Task: estimate the HSE06+D3 result for lithium hexathiohypodiphosphate (space group P-31m).
Answer: enthalpy of formation -1.06 eV/atom

Task: estimate the G0W0@HSE06 result for lead(II) metavanadate (space group Pnma).
Answer: smallest direct quasiparticle gap from G0W0 on top of HSE06 4.14 eV and difference between the lowest direct and fundamental band gaps (E_dir − Eg) from G₀W₀ on top of HSE06 0.19 eV
When it is measured, the band gap is 2.6 eV.

Q: What does DFT (r2SCAN) give for Li2LuPd2 (space group I4/mmm)?
A: The average volume per atom is 17.4 Å^3/atom.

Q: What does optB88-vdW give for the neutral point defect V_Se in tungsten(IV) selenide (space group P63/mmc) (24-atom supercell at -4.5% equibiaxial strain parallel to (0001), Se-rich growth conditions) (remark: doubtful: it includes the strain energy of another functional's geometry)?
A: The formation energy E_f is 1.70 eV.

Q: What does r2SCAN+rVV10 give for V4S9I4 (space group P4/nmm)?
A: The average volume per atom is 27.7 Å^3/atom.

Q: What does DFT (r2SCAN) give for K2Na3TlO4 (space group Pnnm)?
A: The enthalpy of formation is -1.32 eV/atom.

Q: What does DFT (r2SCAN) give for LiPt2Cu (space group P2/m)?
A: The resistivity ρ at 300 K is 4.8 μΩ·cm.

Task: estimate the DFT (LDA) result for AlBNAs (space group R3m) ((0001) in-plane biaxial strain of -3%, no out-of-plane cell relaxation).
Answer: theoretical E_gap 0.00 eV

Task: estimate the hybrid DFT (HSE06) result for Ba2ZnF6 (space group I4/mmm).
Answer: theoretical E_gap 7.41 eV

Task: estimate the RPBE against the same mixture result for GeB4O8 (space group C2/c) (compare: mixture).
Answer: energy above the competing-phase mixture (RPBE) -89 meV atom⁻¹

Q: What does r2SCAN+D3(BJ) give for a sheet of SnGeSSe3 (space group Pm) (2 layers)?
A: The cleavage energy Ecl is 0.32 J m-2.

Q: What does DFT (r2SCAN) give for yttrium oxyselenide (space group P-3m1)?
A: The theoretical E_gap is 2.56 eV.